DFT results

MnIr₃Zn₂ in Cmmm by r2SCAN → electrons per atom (filled shells, Mn 3d) 5.5, band centre from the Fermi level (filled shells, Mn 3d) -2.90 eV, electrons per atom (filled shells, Ir 5d) 8.3, band centre from the Fermi level (filled shells, Ir 5d) -2.79 eV, electrons per atom (filled shells, Zn 3d) 10, band centre from the Fermi level (filled shells, Zn 3d) -7.01 eV
C₁₅H₂₀O₃ in P1̄ by r2SCAN + spin-orbit coupling → valence spin splitting 0.00 meV, valence spin splitting coefficient α 0.00 eV Å, conduction spin splitting 0.00 meV, conduction spin splitting coefficient α 0.00 eV Å
Ti₆Si₂B in P6̄2m by r2SCAN → resistivity at 300 K (a) 65 μΩ cm, resistivity at 300 K (c) 13 μΩ cm
Zr₂Mo₃Ir in R3̄m by PBEsol (remark: without LO-TO splitting) → highest zone-center phonon frequency 308 cm⁻¹
rutile stannic oxide in P4₂/mnm by r2SCAN → mean Bader charge (Sn) 2.62 e, mean Bader charge (O) -1.31 e
Ba2InSn6 in P-3m1 by r2SCAN → volume 31 Å³ per atom
HgZnTe2 in P3m1 by r2SCAN → median energy of the optical transitions 3.586 eV
Mg6CoGa2 in Imm2 by r2SCAN → states at the Fermi level per eV per atom of its element (Co 3d) 0.60, states at the Fermi level per eV per atom of its element (Ga 4s) 0.056, states at the Fermi level per eV per atom of its element (Ga 4p) 0.64
Sc3Hf2Al3 in Immm by r2SCAN → plasma frequency 3.10 eV, rms Fermi velocity 3.72 ×10⁵ m/s, resistivity times mean free path 19.9 ×10⁻¹⁶ Ω m², lowest plasma frequency 1.20 eV, highest plasma frequency 3.81 eV, resistivity times mean free path along best axis 12.5 ×10⁻¹⁶ Ω m²
NbMo2SSe5 in Cm, sheet, 2 layers by BEEF-vdW (remark: doubtful) → work function 5.8 eV
As₃Se₄ in C2/m by r2SCAN+rVV10, with independent particles → film's extinction coefficient k at 193 nm 1.38, film's refractive index n at 193 nm 0.89
Li₃Ho₅S₈ in I4/mmm by r2SCAN (remark: 4f moments left out) → net magnetic moment 0.0 μB per atom
AcMg2Pt in Cmcm by r2SCAN → electrons per atom (filled shells, Ac 6d) 2.8, band centre from the Fermi level (filled shells, Ac 6d) -2.19 eV, electrons per atom (filled shells, Ac 5f) 0.5, band centre from the Fermi level (filled shells, Ac 5f) -2.05 eV, electrons per atom (filled shells, Pt 5d) 9.2, band centre from the Fermi level (filled shells, Pt 5d) -3.44 eV
ZrCl4 in P2/c by revPBE+D3 → volume 27 Å³ per atom [experimental value: volume 27.82 Å³/atom (diffraction)]
ABW-type CsAlSiO₄ by r2SCAN → isochoric specific heat at 298 K 0.473 J/(g K)
NbRuRhIr in Pmmm by r2SCAN → nearest neighbours (Nb–Ru) 2.73 Å, nearest neighbours (Rh–Ir) 2.73 Å